PBEsol+DMFT gives TiCo5 (F-43m) a Sommerfeld constant of 76.80 mJ/(mol K²).
PBEsol+DMFT predicts that PdPtSi (P4/mmm) (2 + 2 superlattice) has a Sommerfeld constant of 2.577 mJ/(mol K²).
PBEsol+DMFT gives Hf3Ti3Te4Se2 (R32, No. 155) (superlattice with 1/1 periodicity) a Sommerfeld constant of 4.78 mJ/(mol K²).
PBEsol+DMFT predicts that Ti3Cd2 (R-3m, No. 166) (cell parameters taken from Ti3Al2) has a Sommerfeld constant of 34.365 mJ/(mol K²).
PBEsol+DMFT predicts that Ca2Co4B4ON (Cmmm, No. 65) (ε_[100] = -2.4%, uniaxial) has a Sommerfeld constant of 19.25 mJ/(mol K²).
PBEsol+DMFT predicts that TiAlO3 (R-3, No. 148) has a Sommerfeld constant of 23.175 mJ/(mol K²).
In the lab, unstrained MnGe (P213) shows a Sommerfeld coefficient of 16 mJ/(mol K²). PBEsol+DMFT gives MnGe (P213) (-3% uniaxial strain along [001]) a Sommerfeld constant of 18.194 mJ/(mol K²).
PBEsol+DMFT predicts that RbK2MoSe4 (I-42m) has a Sommerfeld constant of 26.184 mJ/(mol K²).
PBEsol+DMFT gives La4NiPdN4 (Cmmm, No. 65) ((001)-plane biaxial strain: +2.4%) a Sommerfeld constant of 0.40 mJ/(mol K²).
PBEsol+DMFT predicts that V8W (I4/mmm) has a Sommerfeld constant of 39.312 mJ/(mol K²).
PBEsol+DMFT predicts that V2Al (Fmmm) has a Sommerfeld constant of 7.083 mJ/(mol K²).
PBEsol+DMFT predicts that PdPt5 (C2/m, No. 12) (at 5 gigapascals) has a Sommerfeld constant of 25.380 mJ/(mol K²).
PBEsol+DMFT gives Co3Cu2Al (C2/m) a Sommerfeld constant of 62.58 mJ/(mol K²).
PBEsol+DMFT gives CaV2Ga4 (I4/mmm, No. 139) a Sommerfeld constant of 22.365 mJ/(mol K²).
PBEsol+DMFT gives NbNi3Si4 (R3, No. 146) a Sommerfeld constant of 9.632 mJ/(mol K²).
PBEsol+DMFT gives YFeGa (P4/nmm, No. 129) a Sommerfeld constant of 5.484 mJ/(mol K²).
PBEsol+DMFT gives LiCa2RuO6 (I4/m, No. 87) (ε_[110] = +0.8%, uniaxial) a Sommerfeld constant of 21.19 mJ/(mol K²).
PBEsol+DMFT gives Ni2Ag3 (R-3m, No. 166) a Sommerfeld constant of 22.920 mJ/(mol K²).
PBEsol+DMFT predicts that SrPbCu2O2Se2 (P3m1, No. 156) has a Sommerfeld constant of 12.056 mJ/(mol K²).
PBEsol+DMFT gives TaCoPtAl (F-43m, No. 216) a Sommerfeld constant of 23.160 mJ/(mol K²).
PBEsol+DMFT predicts that WIr2Ni (P4/mmm, No. 123) has a Sommerfeld constant of 8.304 mJ/(mol K²).
PBEsol+DMFT predicts that VCoSi(11-20) (R-3m, No. 166) (3.7 Å thick film) (remark: doubtful: the result may owe much to the strain of another method's geometry) has a Sommerfeld constant of 7.077 mJ/(mol K²).
PBEsol+DMFT predicts that a slab model of the (110) surface of Ti4IrCu (~8 Å thick) has a Sommerfeld constant of 16.620 mJ/(mol K²).
PBEsol+DMFT predicts that Y2RuCo3 (R-3m) has a Sommerfeld constant of 33.900 mJ/(mol K²).
PBEsol+DMFT predicts that YCuO3 (R-3c) (+0.8% biaxial strain in the (0001) plane) has a Sommerfeld constant of 4.325 mJ/(mol K²).
PBEsol+DMFT gives Co2AlGa3 (Pn-3m, No. 224) a Sommerfeld constant of 13.248 mJ/(mol K²).
PBEsol+DMFT predicts that TiCu4Al (Cmmm) has a Sommerfeld constant of 5.292 mJ/(mol K²).
PBEsol+DMFT gives CuBr3 (C2/m, No. 12) a Sommerfeld constant of 11.504 mJ/(mol K²).
PBEsol+DMFT gives Co5Pd(110) (P4/mmm, No. 123) (3.6 Å thick film) a Sommerfeld constant of 258.18 mJ/(mol K²).
PBEsol+DMFT gives TiCo2Ga (Fm-3m, No. 225) ((001)-plane biaxial strain: +4.5%) a Sommerfeld constant of 16.900 mJ/(mol K²).
PBEsol+DMFT gives MoIrSi (P-62m, No. 189) a Sommerfeld constant of 7.839 mJ/(mol K²).
Measurements on Cr (Im-3m) find a Sommerfeld coefficient of 1.47 mJ/(mol K²) (low-temperature calorimetry). PBEsol+DMFT gives alpha-Cr a Sommerfeld constant of 1.921 mJ/(mol K²).